## Cu3AuF8 (P-1)
HSE results
calculated energy band gap: 2.93 eV

## CuAuCrO5 (I4/mmm)
r2SCAN+U results
calculated energy band gap: 0.16 eV

## K2NbOF5 (I4)
HSE results
calculated energy band gap: 6.62 eV

## Ba4CuZn (P4/mmm)
r²SCAN results
calculated energy band gap: 0.00 eV

## C12H11IN2O (P-1)
HSE results
calculated energy band gap: 3.95 eV

## InGa2P3 (I-4m2), under biaxial strain of -1.5% in the (001) plane
HSE results
calculated energy band gap: 2.14 eV

## KSn4(PO4)3 (R3c)
HSE results
calculated energy band gap: 4.80 eV

## rhombohedral copper scandium oxide
HSE results
calculated energy band gap: 3.60 eV
experiment: optical gap = 3.88 eV (3-layer polytype, powder, UV-vis absorption spectra)

## FeIBr5 (C2/c)
HSE results
calculated energy band gap: 0.00 eV

## alpha-tin(II) sulfide
LDA (VWN) results
calculated energy band gap: 0.90 eV
experiment: band gap = 1.1 eV (orthorhombic, approximate)

## C16H15 (P-1), pressurized to 0.5 GPa
DD-RSH-CAM results
calculated energy band gap: 2.27 eV

## Li2AuPS4 (I-4)
HSE results
calculated energy band gap: 3.07 eV